Calculated properties

BaIrIn2 (space group Cmcm) by DFT (r2SCAN) -> reflectivity at 450 nm 44 %, reflectivity at 550 nm 49 %, reflectivity at 633 nm 54 %, reflectivity at 650 nm 55 %
La3AuGeS7 (space group P63) by r²SCAN with spin–orbit coupling -> valence-band spin splitting 10 meV, linear-in-k valence-band spin-splitting parameter 0.06 eV Å, spin splitting ΔCB 0.00 meV
Ce3SiCl3 (space group Pm-3m) by r²SCAN+rVV10 -> nearest-neighbour bond length d(Ce–Cl) 2.92 Å, nearest-neighbour bond length d(Ce–Si) 2.92 Å
orthorhombic palladium disulfide, hole transport by HSE06 with spin–orbit coupling -> S (300 K, doping 1e+18 cm⁻³) 497 μV K⁻¹, S (300 K, doping 1e+19 cm⁻³) 301 μV K⁻¹, S (300 K, doping 1e+20 cm⁻³) 124 μV K⁻¹, S (300 K, doping 1e+21 cm⁻³) 28 μV K⁻¹
ZnRuTeO6 (space group P42nm), temp. 300 K by DFT (r2SCAN) -> intragrain lattice thermal conductivity along a for a grain size of 100 nm 9.2 W/mK, intragranular κ_lat along the b axis (grain size 100 nm) 9.2 W/mK, c-axis κph within one 100 nm crystallite 9.8 W/mK
wurtzite-derived Mg2SbN3 by DFT (r2SCAN) -> pressure derivative of the highest mode frequency 5.7 cm-1/GPa, Grüneisen parameter of the highest-frequency mode 0.96, minimum mode Grüneisen parameter for frequencies at or above 50 cm-1 -0.1, incompressibility 125 GPa
ReZr/HfO2 by DFT (r2SCAN) (remark: a learned potential made the glass; this method failed a lab check: effective work function on HfO₂) -> effective workfunction Φ_eff 3.549 eV
C16H11ClO (space group P1) by r²SCAN+D3(BJ) -> cell volume per atom 10 Å³/atom [lab value: volume 10.22 Å³/atom (100 K, diffraction)]